{"formula": "PdKRbH₂", "sg": "I4mm, No. 107", "xc": "DFT (PBEsol)", "calculated electronic band gap [eV]": 0.95}
{"formula": "GaIn₂Cd₃P₃Se₃", "sg": "Cm, No. 8", "case": "(010) plane strained biaxially by +0.8%", "xc": "HSE06 hybrid DFT", "calculated electronic band gap [eV]": 1.32}
{"formula": "MnGa2S4", "sg": "I-4", "xc": "GW (G₀W₀@r2SCAN)", "calculated electronic band gap [eV]": 3.99, "experimental value": "band gap 3.75 eV (single crystal, along c, spectroscopic ellipsometry)"}
{"formula": "Sm4GaSbS9", "sg": "Aea2", "case": "on the r2SCAN structure", "xc": "HSE06 hybrid DFT", "remark": "4f levels left out", "calculated electronic band gap [eV]": 3.05, "experimental value": "band gap 2.23 eV (orthorhombic)"}